When Ti2Mn2RuIrSi2 (P-4m2, #115) is calculated with DFT (r2SCAN), the mean atomic volume is 13 A^3/atom.
We ran DFT (r2SCAN) on Ca8Ni2Ag (P-1) and found that its mean atomic volume is 32 A^3/atom.
When NdNi2Sb2 (I4/mmm, #139) is calculated with DFT (r2SCAN), the mean atomic volume is 20 A^3/atom.
When B3 beryllium telluride is calculated with DFT (PBEsol), the mean atomic volume is 22 A^3/atom.
We ran DFT (r2SCAN) on SrLaPt10 (Pmmm, #47) and found that its mean atomic volume is 19 A^3/atom.
When Ge2Nb2O7 (P2_1, #4) is calculated with DFT (r2SCAN), the mean atomic volume is 14 A^3/atom.
We ran HSE03 on Ca2Mg2AsS2Cl (Imm2) and found that its mean atomic volume is 22 A^3/atom.
We ran r2SCAN+rVV10 on Tl6IBr5 (C2/m, #12) and found that its mean atomic volume is 37 A^3/atom.
We ran DFT (r2SCAN) on Pt2AgAu (R-3m, #166) and found that its mean atomic volume is 16 A^3/atom.
When Pb2OF2 (P4_2/nmc, #137) is calculated with DFT (r2SCAN), the mean atomic volume is 19 A^3/atom. Experimentally, Pb2OF2 (P42/nmc) has a volume of 19.02 Å³/atom (diffraction).
We ran DFT (r2SCAN) on Nb2WMo6 (C2/m, #12) and found that its mean atomic volume is 16 A^3/atom.
When MnPd2Ga (Fm-3m, #225) is calculated with PET-OMat-S (machine-learned potential), the mean atomic volume is 15 A^3/atom.